Simulation summary

Calculations on CuMoO4 (cupric molybdate) [No. 13] with DFT-PBEsol yield a cell volume per atom of 11 Å3/atom. Experimentally, CuMoO4 (P-1) has a volume of 12.68 Å³/atom (diffraction).
Calculations on Y2Ru2O7 (yttrium ruthenate) [No. 227] (at 300 K) with DFT-r2SCAN yield a third- to second-order force ratio F_3/F_2 in percent at classical thermal displacements of 14, a percentage contribution of four-phonon processes to the scattering of heat-carrying phonons of 5 and an off-diagonal contribution to lattice thermal conductivity in percent of 7.